First-principles data

[r²SCAN] Sc5Te in Cm: elastic stiffness C44 = 24.8 GPa, elastic stiffness C55 = 29.4 GPa, elastic stiffness C66 = 34.5 GPa, elastic stiffness C15 = -4.5 GPa, elastic stiffness C25 = 3.7 GPa, elastic stiffness C35 = -3.2 GPa
[r2SCAN+rVV10] CsHg3Cl7 in C2/m: first-neighbor distance r(Hg–Cl) = 2.34 Å, first-neighbor distance r(Cs–Cl) = 3.30 Å
[r²SCAN] Sr2CuO2Cl2 in I4/mmm: AFM ordering temperature (T_N) = 197 K, T_MF = 403 K, θ_CW = -268 K, energy span of the magnon dispersion = 467 meV, maximum spin wave speed c_max = 150 km s⁻¹; vs measured: Néel temperature = 256 K (neutron scattering), highest magnon energy = 310 meV
[r2SCAN with HSE06 band edges] Ca2Ge in Fm-3m, Cr on Ca's site, in the growth that favours it most: ΔE_f(q = +3) with the Fermi energy at the VBM = 1.53 eV, ΔE_f(q = +2) with the Fermi energy at the VBM = 1.22 eV, ΔE_f(q = +1) with the Fermi energy at the VBM = 1.36 eV, ΔE_f(q = 0) with the Fermi energy at the VBM = 1.77 eV, ΔE_f(q = -1) with the Fermi energy at the VBM = 2.47 eV
[GGA-PBEsol] W2Ru5Ni in Amm2: mean density of states in a window of roughly ±0.2 eV centred on E_F = 0.673 states/eV per atom
[r2SCAN with HSE06 band edges] YBS3O12 in C2/c, O vacancy, site 8f at 0.15 0.15 0.32, in the growth that favours it most (remark: further charges may be stable): ΔE_f(q = +2) with the Fermi energy at the VBM = -2.28 eV, ΔE_f(q = +1) with the Fermi energy at the VBM = -0.59 eV, ΔE_f(q = 0) with the Fermi energy at the VBM = 1.10 eV
[HSE06 + spin-orbit coupling] cubic Na3Sb in Fm-3m, n-type conduction: S (900 K, doping 1e+18 cm⁻³) = -531 μV/K, S (900 K, doping 1e+19 cm⁻³) = -349 μV/K, S (900 K, doping 1e+20 cm⁻³) = -181 μV/K
[r2SCAN with HSE06 band edges] Ca3Al2N4 in C2/c, Al vacancy, in the growth that favours it most: ΔE_f(q = +3) with the Fermi energy at the VBM = 2.15 eV, ΔE_f(q = 0) with the Fermi energy at the VBM = 4.74 eV, ΔE_f(q = -2) with the Fermi energy at the VBM = 6.74 eV, ΔE_f(q = -3) with the Fermi energy at the VBM = 8.22 eV
[r²SCAN] Ti2V3Mn in R-3m: average Bader charge of Ti = 1.11 e, average Bader charge of V = -0.20 e, average Bader charge of Mn = -1.62 e
[r²SCAN] Ba2TiOF6 in Cc: elastic stiffness C46 = 1.6 GPa
[r2SCAN+U] Ba3Fe2O7 in I4/mmm: net magnetic moment μ = 0.67 Bohr magnetons per atom
[r2SCAN+rVV10] C9H14CdKN3O10 in P-1: formation energy per atom = -0.79 eV per atom
[r²SCAN] Ca2ZnMoO6 in P2_1/c: energy separation between the two highest valence bands = 0.00 eV
[HSE06 + spin-orbit coupling] GeS in P2_1/m, holes: S (300 K, doping 1e+18 cm⁻³) = 374 μV/K, S (300 K, doping 1e+19 cm⁻³) = 188 μV/K, S (300 K, doping 1e+20 cm⁻³) = 63 μV/K, S (300 K, doping 1e+21 cm⁻³) = 52 μV/K
[r2SCAN+U] LiFeW2O8 in C2/c: density of states effective mass for electrons = 20 m_e, effective DOS N_c (T = 300 K) = 2.2e+21 cm^-3, energy difference from the first conduction band to the next with the same spin = 0.00 eV, m_h* = 4.3 m_e, m_dh* = 7.6 m_e, effective valence band density of states (300 K) = 5.3e+20 cm^-3
[r²SCAN] MgRh2Ga3 in Cmmm: absorptive part of the interband relative permittivity at 3 eV = 6.2, absorptive part of the interband relative permittivity at 5 eV = 9.3